Computed values

| crystal | space group | system | method | remark | result | experiment |
|---|---|---|---|---|---|---|
| hexagonal Ho (0001)/TiSi₂ (001) [Fddd] | - | - | r2SCAN+rVV10 | - | work of separation (WoS) 3.09 J m-2; smallest cross-interface atomic separation 2.70 Å; work function difference (Ho minus TiSi₂) -0.267 eV | - |
| PbSnBa₂O₆ | C2/m | - | HSE | - | lowest ω_opt(Γ) (< 0 if imaginary) 36.77 cm⁻¹ | - |
| ordered MgTe₀.₅S₀.₅ | I-42d | T = 300 K | r2SCAN+rVV10 | - | median free path ℓ of the phonons that carry heat 140 nm; median group velocity of heat-carrying phonons 2.3 km/s; median relaxation time τ of the heat carriers 54 ps | - |
| Si₃N₄(100) slab | Pnma | - | r²SCAN | - | surface ionization potential 5.78 eV | - |
| InRbGe₂Br₈ | P-1 | - | HSE | - | computed band gap energy Eg of the free-standing monolayer 3.45 eV | - |
| Nb3CrAl2C2 | P3m1 | - | DFT-LDA | - | DOS within ~0.2 eV of EF 0.442 states/eV per atom | - |
| GeSi₈C | R3m | - | PET-MAD-S 1.6 (machine-learned potential) | - | Voigt–Reuss–Hill shear modulus 58.95 GPa; Young's modulus (Voigt–Reuss–Hill average) 146.9 GPa; c11 168.3 GPa; c12 57.78 GPa; c13 49.43 GPa; c33 223.6 GPa | - |
| V3Ag | Cmmm | - | r²SCAN | With all its spins parallel, the crystal lies 2.5 meV per spin above this order in r2SCAN, which is far less than in the model. So its spins don't follow the model, and none of these values can be relied on | Weiss temperature -212 K | - |
| ordered WSi₀.₇₅Ge₁.₂₅ | Imm2 | at 5 gigapascals | r²SCAN | - | lowest ω_opt(Γ) (< 0 if imaginary) 133.4 cm⁻¹ | - |
| Rh₇ScCa₂P₃ | I-4m2 | - | r²SCAN | - | lattice parameter a 4.004 Å; lattice constant c 26.16 Å | - |
| C₂₀H₆F₁₀N₂ | P-1 | - | r2SCAN+rVV10 | - | volume per atom 10.4 Å³/atom | volume 11.36 Å³/atom (293 K, diffraction) |
| CaYAg4 | Cmmm | - | r²SCAN | - | Ca 3d partial density of states at the Fermi level per eV per Ca atom 0.47; Y 4d partial density of states at the Fermi level per eV per Y atom 1.10; Ag 4d partial density of states at the Fermi level per eV per Ag atom 0.027 | - |
| 2H-WS₂ | - | point defect Ge_{W}, at the allowed chemical potentials that minimize its formation energy | r2SCAN+rVV10 with HSE06 band edges | - | E_form at the VBM (q = +2) 4.61 eV; E_form at the VBM (q = +1) 4.00 eV; E_form at the VBM (q = 0) 3.86 eV; E_form at the VBM (q = -1) 4.20 eV; E_form at the VBM (q = -2) 5.12 eV | - |
| V₄SiC₃(10-10) slab | P6₃/mmc | - | r²SCAN | - | surface energy 1.72 J m-2 | - |
| Na₂CdPO₄F | Pnma | - | r²SCAN | - | ΔE(VB1–VB2) 0.00 eV | - |
| RbVO₆S | P2₁2₁2₁ | - | r2SCAN shifted to the HSE06 gap | - | direct absorption onset at α = 1 μm⁻¹ 3.18 eV; computed offset of the absorption onset above the band gap 0.03 eV; direct absorption onset at α = 10 μm⁻¹ 3.64 eV; absorption coefficient at 589 nm from direct transitions 0.00 per μm; ideal solar cell efficiency η (thickness L = 0.5 μm, direct absorption) 2.7 % | - |